[HSEsol] Cs2HgSn3S8 (P212121, No. 19): cell volume per atom = 30.9 Å^3/atom [expt.: volume 30.25 Å³/atom (293 K, diffraction)]
[r2SCAN+rVV10] Na5TaS4Cl2 (Amm2): cell volume per atom = 24.9 Å^3/atom